DFT results

compound	symmetry	system	theory	remark	V/N [Å³/atom]	measured
MgZnSeTe	R3m, No. 160	-1.6% biaxial strain in the (0001) plane	SevenNet-l3i5 (machine-learned potential)	-	27.9	-
Fe7Al2	P-3m1	-	PET-OMat-S (machine-learned potential)	-	11.8	-
LiYS2	P4/mmm, No. 123	-	PET-OMat-S (machine-learned potential)	-	20.4	-
Zr2FeRh	P4/mmm, No. 123	-	GGA-PBEsol	-	16.4	-
LiCa2Ge3	Fmmm, No. 69	-	GGA-PBEsol	-	21.6	LiCa2Ge3 (Pnnm): volume = 22.54 Å³/atom (diffraction)
Ta3Be2	P4/mbm, No. 127	-	r2SCAN meta-GGA	-	14.1	-
C5H5BO4	P2_1/c, No. 14	-	r²SCAN+rVV10	-	9.3	volume = 10.04 Å³/atom (100 K, diffraction)
SiCl2F3I	Cmce, No. 64	at 1 GPa	r²SCAN+D4+SOC	-	21.0	-
Zr2SiGeO8	I-4m2, No. 119	-	GGA-PBEsol	-	11.3	-
Mn3Sn	P6_3/mmc, No. 194	at 4 GPa	rVV10	-	13.7	-
Sr2MgGa3	Cm	-	r2SCAN meta-GGA	-	25.2	-
Ti3Zn2N	P4_132, No. 213	-	r2SCAN meta-GGA	-	13.2	-
Ti4Se5	I4/m	-	TM	-	18.3	-
MnFe3Al	P2_1/c, No. 14	-	r2SCAN meta-GGA	-	12.6	-
platinum	R-3m, No. 166	+2% biaxial strain in the (0001) plane	WC	-	15.4	unstrained Pt (Fm-3m): volume = 15.08 Å³/atom (diffraction)
tetragonal barium titanate	-	-	LDA+U	doubtful	12.4	volume = 12.86 Å³/atom (diffraction)
MgZn3Se2Te2	P3m1	-	PET-OMat-S+D3(BJ) (machine-learned potential)	-	26.5	-
Sr3AlO	Pm-3m, No. 221	-	optB88-vdW	-	27.4	-
C10H6CdN10O6	C2/c, No. 15	-	r²SCAN+rVV10	-	11.1	-
TaZr3C2N2	P-6m2, No. 187	-	GGA-PBEsol	-	11.8	-
SmNiSi3	Cmmm	-	r2SCAN meta-GGA	-	16.7	-
SrBe3O4	P-62c, No. 190	-	r²SCANh	-	10.1	volume = 10.21 Å³/atom (diffraction)
Ni8Zn6Te	P4/mmm, No. 123	-	r2SCAN meta-GGA	-	12.5	-
Hf4MoGe3	I4/mcm	-	r2SCAN meta-GGA	-	17.9	-
BaAu2AlSn	P4/nmm	-	r2SCAN meta-GGA	-	24.5	-
Ti6Nb4CoPd	I4/mmm, No. 139	+0.5% biaxial strain in the (110) plane	GGA-PBEsol	-	15.9	-
Fe4Ir	I4/m	+3% uniaxial strain along [110]	GAM	-	13.0	-
epsilon-cobalt monosilicide	-	+3% uniaxial strain along [111]	GFN1-xTB (tight binding)	-	11.6	-
In7P2As2Sb3	R3m, No. 160	-	HSE06 hybrid DFT	-	30.4	-
PSeAt	P21/c	-	r²SCAN+rVV10	-	31.1	-
MgTaI4	R-3m	-	r²SCAN+D3(BJ)	-	31.3	-
CsHgTlCl6	P312	-	HSE06 hybrid DFT	-	35.7	-